First-principles data

mTASK gives SrAl2Ge2O8 [P-3] (remark: doubtful) a harmonic mean of the directional hole effective masses of 6.723 mₑ. DFT-r2SCAN gives Ge2Si [Cmcm] a net magnetic moment μ of 0.0 μ_B/atom. r²SCAN+U gives Ge2MoO6 [C2/c] a n(O 2p) per atom summed over filled states of 5.0 and a normalized first moment of the occupied O 2p projected density of states about the VBM of -3.89 eV. DFT-r2SCAN gives MnIr4Ga3 [I4/mmm] a fractional change in magnetic moment per fractional change in volume of 0.33 and a K of 241 GPa. revTPSS gives BaPtSi2 [Pmmn] an E_f of -0.8 eV per atom. DFT-r2SCAN predicts that CoAl3 [Pnma] has a K0 of 128 GPa. r²SCAN+rVV10 predicts that Pb2GeS4 [P2_1/c] has an E_f of -0.6 eV per atom. DFT-r2SCAN predicts that Cu2HgSiSeS3 [Cm] has a pressure shift rate of the highest-frequency vibrational mode of 8.3 cm-1/GPa, a Grueneisen coefficient of the highest-lying vibrational mode of 1.28, a minimum phonon Gruneisen parameter with a low-frequency cutoff of 50 cm-1 of 0.9 and an incompressibility of 76 GPa. r²SCAN+U shifted to the HSE06 gap predicts that Mg2WMoO6 [P1] has a long-wavelength refractive index of 2.27, a clamped-ion dielectric permittivity ε(∞) of 5.16, an index of refraction at 589 nm of 2.50, a zero-frequency electronic birefringence Δn(0) of 0.043, a birefringence at a wavelength of 589 nm of 0.267 and a photon energy at which the direct absorption coefficient reaches 1 μm⁻¹ of 1.59 eV. DFT-HSE06 predicts that KThBr5 [Cmcm] has a theoretical Eg (direct) of 4.53 eV, a theoretical band gap in the presence of spin-orbit coupling of 4.47 eV and a theoretical lowest direct energy gap with spin–orbit effects of 4.49 eV. DFT-r2SCAN predicts that Zr4MnGa3 [Pmm2] has a K0 of 111 GPa. DFT-HSE06 predicts that LuTiO3 [Cc] has a theoretical Eg (direct) of 1.66 eV. HSE06 + SOC predicts that conduction electrons in MgBeS2 [Cm] has a Seebeck coefficient at 900 K and a carrier concentration of 1e+18 cm⁻³ of -638 uV/K, a Seebeck coefficient at 900 K and a carrier concentration of 1e+19 cm⁻³ of -440 uV/K, a Seebeck coefficient at 900 K and a carrier concentration of 1e+20 cm⁻³ of -246 uV/K and a Seebeck coefficient at 900 K and a carrier concentration of 1e+21 cm⁻³ of -85 uV/K. When unstrained GeO2 (P42/mnm) is measured, the electronic permittivity is 4.4 (along c). When unstrained GeO2 (amorphous) is measured, the refractive index is 1.606 (fused). DFT-PBEsol gives GeO2 (germanium dioxide) [Pna2_1] (-1% [100] uniaxial strain) a lowest zone-centre optic mode frequency (negative when imaginary) of 84.23 cm-1, a mean high-frequency relative permittivity of 2.895 and a static refractive index n(0) averaged over directions of 1.702. DFT-r2SCAN gives Ca2Pd3AuSn4 [P-4m2] an unscreened Drude plasma energy of 5.16 eV, a smallest principal value of unscreened ħω_p of 3.73 eV, an energy of the lowest plasmon mode of 11.83 eV, a quasi-static Q_LSPR (−ε1/ε2) at 633 nm of 1.1, a solar absorptance αs (opaque) of 32 % and a T_vis of a 10 nm film of 44 %. DFT-r2SCAN predicts that Y2CoRuGa [Imm2] has a mean atomic spin moment of cobalt including its induced spin density of 1.51 μ_B.